rock-salt cadmium telluride | PBE | volume: 29.1 Å³/atom [expt.: CdTe (F-43m): volume = 34.01 Å³/atom (diffraction)]
Nb5B2P [#140] | r²SCAN | E_form: -0.85 eV/atom
Li2SrSn2Te4 [#166] | r²SCAN | E_form: -0.92 eV/atom
NaInO2 [R-3m], -2.25% uniaxial strain along [0001], other dimensions held | SevenNet-0 (machine-learned potential) | energy difference ΔE with respect to the unstrained lattice: 3.050 meV/atom | uniaxial tensile stress (negative in compression): -3.401 GPa